Laboratory data

Experiment gives SrBi3 (AuCu3 structure, Pm-3m, Z = 1, 300 K, powder XRD) a cell volume V of 128.3 Å³. Experiment gives AgBiO3 (R-3, hexagonal axes, Z = 6, diffraction) a cell volume V of 444.2 Å³. Experiment gives Mg3Hg (Na3As type, P63/mmc, 8 atoms per cell) a cell volume V of 174.2 Å³. Experiments find that Co3Sn2S2 (shandite, R-3m, hexagonal axes, Z = 3, hexagonal setting, powder XRD) has a cell volume V of 329 Å³. Experiment gives NdOF (R-3m, hexagonal axes, Z = 6, powder X-ray diffraction) a cell volume V of 267 Å³. Experiment gives BaCe2MnS5 (I4/mcm, Z = 4, diffraction) a cell volume V of 868.8 Å³. Experiment gives La3In (cubic Cu3Au type, Pm-3m, Z = 1, powder X-ray diffraction) a cell volume V of 131 Å³. Experiment gives U2N3 (cubic, Ia-3, Z = 16) a cell volume V of 1221 Å³. Experiment gives SiO2 (β-quartz, P6222, Z = 3) a cell volume V of 118.4 Å³. Experiment gives CsNbO3 (P21/c, 40 atoms per cell, diffraction) a cell volume V of 746.7 Å³. Experiments find that YbBi2BrO4 (P4/mmm, 8 atoms per cell, powder X-ray diffraction) has a cell volume V of 135.3 Å³. Experiment gives Sb2S3 (Pnma, 20 atoms per cell, diffraction) a cell volume V of 487.3 Å³. Experiment gives EuCoO3 (Pnma, 20 atoms per cell, 295 K, powder XRD) a cell volume V of 211.2 Å³. Experiments find that MnS (γ, wurtzite, P63mc, 4 atoms per cell) has a cell volume V of 88.35 Å³. Experiment gives C7H5Cl2O2Re (P21/m, Z = 2, 293 K, diffraction) a cell volume V of 457.3 Å³. Experiment gives Co3O4 (normal spinel, Fd-3m, 56 atoms per cell, powder XRD) a cell volume V of 528.1 Å³. Experiment gives UGa5Co (P4/mmm, 7 atoms per cell, diffraction) a cell volume V of 120.7 Å³. Experiments find that PuIr2 (cubic Laves phase (MgCu2 type), Fd-3m, Z = 8) has a cell volume V of 427.1 Å³. Experiments find that La3VPbO8 (Cmcm, Z = 4, 293 K, diffraction) has a cell volume V of 834.9 Å³. Experiment gives UAl4 (Imma, 20 atoms per cell, Huber-Guinier powder X-ray diffraction) a cell volume V of 376.4 Å³. Experiments find that YB12 (Fm-3m, Z = 4, diffraction) has a cell volume V of 421.9 Å³. Experiment gives Nd (hexagonal, P63/mmc, 4 atoms per cell) a cell volume V of 136.7 Å³. Experiments find that Ca (face-centered cubic, Fm-3m, 4 atoms per cell, 298 K) has a cell volume V of 173.9 Å³. Experiments find that C9H7N2O (P-1, 38 atoms per cell, 298 K, diffraction) has a cell volume V of 369.7 Å³.